r²SCAN+U run on Na3Cu2FeO6 (space group C2/m) finished: formation energy = -1.31 eV per atom
LDA run on RbScHgBr6 (space group P312) (remark: doubtful: it includes the strain energy of another functional's geometry) finished: formation energy = -1.59 eV per atom
rVV10 run on Sc2SSe2 (space group R-3m) finished: formation energy = -1.77 eV per atom
r2SCAN run on Sc4Zr2Pd5Pt (space group C2/m) finished: formation energy = -0.90 eV per atom
PBEsol run on anti-Th3P4-type La4Sb3 finished: formation energy = -1.15 eV per atom [expt.: formation enthalpy = -832.1 kJ/mol (300 K, direct-reaction isoperibol calorimetry)]
r²SCAN+rVV10 run on C26H48Cl2P2Pd (space group P1) finished: formation energy = -0.20 eV per atom
SevenNet-l3i5 (machine-learned potential) run on LuCuO3 (space group R-3c) finished: formation energy = -1.97 eV per atom
r2SCAN run on Si4O5(PO4)2 (space group P1) finished: formation energy = -2.73 eV per atom
r2SCAN run on TaIrSi (space group F-43m) finished: formation energy = -0.83 eV per atom
r²SCAN+rVV10 run on CaGdCuTeSe2 (space group Cmcm) finished: formation energy = -1.58 eV per atom
AM05 run on Ta2V3 (space group Fmmm) (remark: doubtful: it includes the strain energy of another functional's geometry) finished: formation energy = 0.06 eV per atom
r2SCAN run on TbNiSi2 (space group Cmcm) finished: formation energy = -0.89 eV per atom